First-principles data

We ran HSE06 hybrid DFT on Nb on Zr's site in Pb2ZrTiO6 (space group R3m) and found that its (0/+1) defect level above the top of the valence band is 3.28 eV, its (0/+1) defect level below the bottom of the conduction band is 0.62 eV, its (-1/0) defect level above the top of the valence band is 3.48 eV and its (-1/0) defect level below the bottom of the conduction band is 0.42 eV.
We ran r²SCAN+rVV10 on FrLi3I4 (space group Pm) and found that its occupation n_5p per I atom is 5.7 and its mean energy of the filled iodine 5p states measured from the valence band edge is -1.08 eV.
We ran DD-RSH-CAM on Li at the Sr position in GaScSr₂S₅ (space group #36) (site 4a at 0 0.12 0) and found that its (-1/+1) defect level above the top of the valence band is 1.10 eV and its (-1/+1) defect level below the bottom of the conduction band is 2.46 eV.
We ran r2SCAN meta-GGA on AlCo₄Ti (space group #216) and found that its intraband plasma frequency is 3.36 eV, its rms electron group velocity at EF is 2.27 ×10⁵ m/s, its ρλ is 10.6 ×10⁻¹⁶ Ω m² and its spin polarization P of the electric current is -5 %.
When a vacancy on the Te sublattice in Cd₂Mg₂Te₃Se (space group #5) (site 2a at 0 0.26 0) is calculated with HSE06 hybrid DFT (remark: further charges may be stable), the (0/+2) defect level above the top of the valence band is 1.30 eV and the (0/+2) defect level below the bottom of the conduction band is 1.03 eV.
We ran r²SCAN+U on U₄CeO₁₀ (space group #166) and found that its magnetic moment on the cerium atom is 0.61 Bohr magnetons.
When La₄N₂S₃ (space group #58) (at 600 K) is calculated with r2SCAN meta-GGA, the κph ∥ a is 1.1 W/(m K), the lattice thermal conductivity κl in the b direction is 1.2 W/(m K) and the lattice thermal conductivity along the c axis is 3.0 W/(m K).
When the 2D heterostructure bismuth oxychloride/phosphorene is calculated with r²SCAN+rVV10, the adhesion energy is 13.8 meV Å⁻², the interface spacing is 3.39 Å and the interface dipole is -0.0708 eV.
We ran r²SCAN+rVV10 on CdAg₂SiTe₄ (space group #121) and found that its shear modulus μ is 13.9 GPa, its Young's modulus is 38.0 GPa, its negative ratio of transverse to axial strain is 0.37, its density ρ is 5.81 g cm⁻³, its hydrostatic bulk modulus is 47.8 GPa and its AU is 0.74.
We ran DD-r²SCANH on CdSiAs₂ (space group #122) (on the lattice of ZnSiAs2) and found that its theoretical bandgap is 1.93 eV. As measured, unstrained CdSiAs2 (I-42d) has a band gap of 1.55 eV.
We ran r²SCAN+rVV10 on BiY₃S₆ (space group #148) and found that its E_above_hull is 66 meV per atom, its cohesive energy is 5.27 eV atom⁻¹, its density ρ is 4.25 g cm⁻³ and its formation energy with SOC is -1.831 eV atom⁻¹.
We ran r2SCAN meta-GGA on Co₃FeHf₂ (space group #166) and found that its density ρ is 11.7 g cm⁻³.
We ran r²SCAN+rVV10 on BaHI₂ (space group #12) and found that its electron DOS mass mde is 0.93 m0, its NC (300 K) is 2.3e+19 per cm³, its splitting between the lowest and second-lowest conduction bands is 0.30 eV, its effective mass of holes is 1.3 m0, its hole DOS effective mass is 1.4 m0 and its effective valence band density of states (300 K) is 4.2e+19 per cm³.
When AgBa₆Sb₂I₃ (space group #12) is calculated with HSE06 hybrid DFT, the largest magnitude of the magnetisation integrated over one Ag-centred atomic sphere is 0.13 Bohr magnetons.
When SnIrU (space group #189) is calculated with r2SCAN meta-GGA, the Ir–Sn nearest-neighbor distance is 2.76 Å and the U–Ir nearest-neighbor distance is 3.02 Å.
We ran r2SCAN meta-GGA on ZrCu2 (space group Cmcm) and found that its free-carrier plasma energy without interband screening is 2.41 eV, its unscreened plasma energy (minimum over polarisation directions) is 1.56 eV, its lowest plasmon energy ħω_pl is 14.22 eV, its plasmonic figure of merit −ε′/ε″ at 633 nm is 0.02, its percentage of solar radiation absorbed by an opaque slab is 44 % and its visible transmittance T_vis at a film thickness of 10 nm is 20 %.
When Li₅Si₃ (space group #166) is calculated with r2SCAN meta-GGA, the net spin moment is 0.00 μB per atom.
We ran r2SCAN meta-GGA on Al₃Rh₄Mn (space group #47) and found that its magnetic moment on the manganese atom is 3.91 Bohr magnetons.
When a configurationally random alloy of LaV₀.₂₅Ti₀.₇₅O₃ (space group #62) is calculated with r²SCAN+U, the mean abs. μ_spin in Ti spheres is 0.44 Bohr magnetons and the mean abs. μ_spin in V spheres is 2.02 Bohr magnetons.
When NaSbO₃ (space group #12) (no spin) is calculated with r2SCAN meta-GGA, the density ρ is 4.69 g cm⁻³ and the cohesive energy is 4.16 eV atom⁻¹. Experimentally, NaSbO3 (brizziite, R-3) has a density of 4.95 g/cm³ (calculated from X-ray cell).
When Au₂PtIn₃ (space group #123) is calculated with r2SCAN meta-GGA (remark: without LO-TO splitting), the highest Γ-point phonon frequency is 174 cm⁻¹.
When amorphous Ta₂O₅-doped HfO₂ (20.5 mol% Ta₂O₅) is calculated with r²SCAN with HSE06's shift (remark: a learned potential made the glass), the theoretical Eg (Tauc) is 4.853 eV and the n(633 nm) is 2.111.
We ran HSE06 hybrid DFT on HoK₃Si₃O₉ (space group #31) (remark: 4f levels left out) and found that its theoretical bandgap is 5.49 eV.
When CuSm₂BaO₅ (space group #62) is calculated with r²SCAN+U, the magnetic ordering temperature in the mean-field approximation with 4f moments omitted is 25 K, the θCW without 4f moments is -27 K and the energy span of the magnon dispersion is 14 meV.
When Mn₃Cs₂S₄ (space group #72) is calculated with r²SCAN+rVV10, the specific heat at constant volume at 298 K is 0.373 J/g·K.
We ran r2SCAN meta-GGA on Cu2HfTe2S (space group C2/m) and found that its E_above_hull is 53 meV per atom, its cohesive energy is 4.30 eV atom⁻¹, its density ρ is 6.90 g cm⁻³ and its formation energy with SOC is -0.689 eV atom⁻¹.
When TaZnGaGe (space group I-4m2) is calculated with SCAN, the DOS within ~0.2 eV of EF is 0.381 states/eV per atom and the average band velocity magnitude at EF is 4.428 10⁵ m/s.
We ran r2SCAN meta-GGA on Ta₁₂Li₃O₃₁ (space group #6) and found that its Ta–O nearest-neighbor distance is 1.87 Å and its Li–O nearest-neighbor distance is 1.91 Å.
We ran r2SCAN meta-GGA on a neutral vacancy on the C sublattice in Nb₂TiC₂ (space group #15) (C-rich) and found that its defect formation enthalpy ΔHf is 2.27 eV.
When TiInTl₂Cl₆ (space group #148) is calculated with PBEsol+DMFT, the largest local d moment surviving at long times in the paramagnet is 1.001 Bohr magnetons and the largest unscreened (instantaneous) d-shell local moment is 1.397 Bohr magnetons.
When delafossite CuGaO2 (space group R-3m) is calculated with r²SCAN, harmonic (remark: without LO-TO splitting), the highest Γ-point phonon frequency is 726 cm⁻¹. When CuGaO2 (R-3m) is measured, the highest zone-centre phonon is 729 cm⁻¹ (rhombohedral delafossite, Raman spectroscopy).
We ran HSE06 hybrid DFT on rock-salt PbSe and found that its theoretical direct gap Eg^dir is 0.72 eV, its theoretical Eg^SOC is 0.15 eV and its theoretical direct gap Eg,dir with spin-orbit coupling included is 0.15 eV. Measurements on it find a smallest direct gap of 0.29 eV (rocksalt, 300 K, direct) and a band gap of 0.26 eV (rocksalt, direct).